Computed values

crystal	symmetry	system	measured	functional	remark	highest phonon wavenumber at q = 0 (without LO–TO splitting) [cm⁻¹]
Be5STe4	R3m	+1% biaxial strain in the (10-10) plane	-	r2SCAN	without LO-TO splitting	573
CaAuSb	No. 186	+2.4% uniaxial strain along [1-100], other dimensions held	-	PET-OMat-S (machine-learned potential)	without LO-TO splitting	185
CoPt3	Pm-3m	+1.2% shear strain between [110] and [001]	-	HSE06	without LO-TO splitting	206
ZrFeRhGa	F-43m	+1.5% biaxial strain in the (001) plane, other dimensions held	-	HSEsol	without LO-TO splitting	250
Hf3Rh2Cu	P4/mmm	on the lattice of Hf3Co2Cu	-	HSE06	without LO-TO splitting	180
InAlCrF6	No. 5	-	-	r²SCAN+U	without LO-TO splitting	585
Hf3PtSe8	No. 164	-	-	HSE06+D3(BJ)	without LO-TO splitting	250
CsNaAuBi	No. 40	-	-	r2SCAN	without LO-TO splitting	152
Ga2AlN3	No. 119	at 2.5 GPa	-	r2SCAN	without LO-TO splitting	765
ordered Mg0.5Cd0.5S0.5Se0.5	No. 186	-	-	PET-OMat-S (machine-learned potential)	without LO-TO splitting	328
PbTiO3	No. 74	-	PbTiO3 (tetragonal perovskite, P4mm): highest zone-centre phonon 626.8 cm⁻¹ (ceramic, 300 K, unpolarised Raman)	r2SCAN	has imaginary modes; without LO-TO splitting	800
GaCrSe3	No. 62	-	-	r2SCAN	without LO-TO splitting	293
Ti2SiGe	Amm2	-	-	PBEsol	without LO-TO splitting	398
NaSbO2	No. 15	-	-	r2SCAN	without LO-TO splitting	605
Ti3Pt3Ge2Pb	No. 119	-	-	r2SCAN	without LO-TO splitting	286
ordered In0.6Ga0.4P0.8Sb0.2	No. 8	+2.25% shear strain between [100] and [010]	-	HSE06	without LO-TO splitting	360
Ga2AlN2As	P3m1	at 4 GPa	-	PET-MAD-S 1.6 (machine-learned potential)	without LO-TO splitting	734
B7N4P3	No. 119	-	-	PET-MAD-S 1.6 (machine-learned potential)	without LO-TO splitting	1083
Nb3CoAl3Ge2	No. 189	-	-	PBEsol	without LO-TO splitting	381
WPdNi2Ge2	P4mm	-	-	PBEsol	without LO-TO splitting	290
MoTiCN	No. 160	at 7.5 GPa	-	PET-OMat-S (machine-learned potential)	without LO-TO splitting	684
SrNd3Ni2O8	No. 38	-	-	r²SCAN+U	without LO-TO splitting	721
MnRh2Al3	No. 123	+1.5% biaxial strain in the (001) plane	-	PBEsol	without LO-TO splitting	401
PdAl	Pmmn	on the lattice of NiAl	-	r2SCAN	without LO-TO splitting	444